Calculated properties

crystal  symmetry  case  method  remark  result  measured
amorphous Si0.55Ta0.39Y0.06O2.17  -  -  a learned potential  -  density ρ 4.257 g/cm³; number density 64.408 atoms/nm³; average cation coordination 4.630  -
KFe(SO4)2  P-3, trigonal  -  r²SCAN+U  -  valence-band hole effective mass within the ab plane 8.4 m_e; c-axis hole mass mh,c 4.5 m_e  -
TlMnRuO6  P312, trigonal  -  r2SCAN meta-GGA  -  electron effective mass in the ab plane 1.2 m_e; electron effective mass along the c axis 1.4 m_e  -
Mg8Ga  I4/mmm  (110) surface, ending in Mg2Ga over 3 Mg  r2SCAN meta-GGA  -  E_vac − EF 3.6 eV  -
ordered Ba0.5Sr0.5AuBi  P-3m1, trigonal  -  r²SCAN+rVV10  -  L* value 79; a* -6; b* (CIELAB color) 4; CIELAB chroma 7  -
Sr2GaAlSe5  Cmc21, orthorhombic  missing aluminum atom (VAl)  r²SCAN+rVV10 with HSE06 band edges  further charges may be stable  zero-phonon energy for hole capture at a centre of charge 0 1.14 eV; reorganisation energy λ for hole capture by a centre of charge 0 1.36 eV  -
tetragonal BaZn2As2  -  -  r2SCAN meta-GGA  -  cell volume per atom 23 Å^3/atom  BaZn2As2 (Pnma): volume = 23.19 Å³/atom (diffraction)
hexagonal CuAlO2(11-20)/NaNO3(10-11) heterojunction  -  -  r²SCAN+rVV10 with HSE06 band edges  -  hole barrier from CuAlO2 into NaNO3 3.21 eV; electron barrier from NaNO3 into CuAlO2 1.58 eV  -